DFT results

Calculations on Nd5As2O10Cl in C2/m with r²SCAN yield a volume of 16.0 Å³/atom.
With r²SCAN, we obtain for TiRhNi2 in #123 a volume of 12.3 Å³/atom.
Calculations on Ba2SeH2 in #164 (at 2 GPa) with r2SCAN+D4 yield a volume of 25.7 Å³/atom.
Calculations on CdCl2-type NiI2 in #166 with PBE0 yield a volume of 33.8 Å³/atom.
With r²SCAN, we obtain for BaAg5 in #191 a volume of 22.7 Å³/atom. Measurements on it find a volume of 22.42 Å³/atom (diffraction).
Calculations on Ba4CePu3O12 in #229 with r²SCAN yield a volume of 17.1 Å³/atom.
With optPBE-vdW, we obtain for BaIrF6 in #166 a volume of 15.2 Å³/atom. In the lab, BaIrF6 (R-3) shows a volume of 14.38 Å³/atom (293 K, diffraction).
With r2SCAN+rVV10, we obtain for CaAu2F12 in C2 a volume of 14.0 Å³/atom. When CaAu2F12 (P-4m2) is measured, the volume is 14.15 Å³/atom (diffraction).